First-principles data

r2SCAN gives Co2TaGa in #225 a site-resolved magnetic moment (Co) of 1.16 Bohr magnetons and a site-resolved magnetic moment (Ta) of -0.09 Bohr magnetons. r2SCAN+rVV10 predicts that Nb2NiTe5 in Cmcm has a reflectivity at 450 nm of 35 %, a reflectivity at 550 nm of 45 %, a reflectivity at 633 nm of 45 % and a reflectivity at 650 nm of 44 %. r2SCAN+rVV10 predicts that Hg3Br5F in #2 has a formation energy of -0.68 eV per atom. r2SCAN predicts that Bi2Sc3Hf4N6 in #164 has a formation energy of -1.68 eV per atom. r2SCAN+U gives NaGe2VO6 in #15 a cell volume per atom of 11.6 Å³ per atom. As measured, it has a volume of 11.60 Å³/atom (diffraction). r2SCAN gives cubic tricopper arsenide a colour parameter L* of 78, an a* of 0.00, a b* of 6 and a chroma (C*_ab) of 6. HSE06 predicts that SrZrN2 in R-3m has a cell volume per atom of 14.4 Å³ per atom. r2SCAN, from the optical spectrum gives Sc4Zn3Ga in #166 a Drude plasma frequency of 3.61 eV. r2SCAN predicts that AgSb2F11 in #140 has an electron DOS effective mass of 0.59 mₑ, an electron effective density of states (Nc) at room temperature of 1.1e+19 cm⁻³, an energy separation to the next conduction band of 1.52 eV, a hole effective mass m_p* of 13 mₑ, a m*_DOS,h of 10 mₑ and an effective valence band density of states (300 K) of 8.2e+20 cm⁻³. r2SCAN+rVV10 with HSE06 band edges predicts that the SrZnO2(101) (Pnma)/CdS(10-10) (P63mc) heterojunction has a hole barrier from SrZnO2 into CdS of -0.60 eV and an electron barrier from CdS into SrZnO2 of 1.06 eV. r2SCAN gives Y2NiS in #63 an elastic constant C11 of 138 GPa, an elastic constant C12 of 45.6 GPa, an elastic constant C13 of 83.9 GPa, an elastic constant C22 of 139 GPa, an elastic constant C23 of 58.0 GPa and an elastic constant C33 of 139 GPa. r2SCAN predicts that Bi2O3 (bismuth oxide) in #60 has a ν of the strongest IR band of 245 cm^-1, an IR intensity of the most intense mode of 1140 km/mol, a total integrated IR intensity of 4910 km/mol and a maximum polar-mode LO frequency ω_LO of 595 cm^-1. GFN1-xTB (tight binding) predicts that InAl4PAs4 in #160 (+2% (0001) biaxial strain) has a cell volume per atom of 23.1 Å³ per atom. r2SCAN predicts that Ba5Pd2Au in I4/mcm has a volume-normalised absorption cross-section of a small spherical particle in water over 400–700 nm of 32 μm²/μm³ and a volume-normalised absorption cross-section of a small spherical particle in water over 700–1350 nm of 7.4 μm²/μm³. r2SCAN+rVV10 gives Pb3Po2I2 in #12 a Bader partial charge averaged over Pb sites of 0.74 e, a Bader partial charge averaged over Po sites of -0.58 e and a Bader partial charge averaged over I sites of -0.53 e. r2SCAN predicts that Ni3Cu2Al2 in #12 has a width of the photon-energy range with hyperbolic dispersion of 0.00 eV and an average imaginary part of the interband relative permittivity (800–2500 nm) of 37.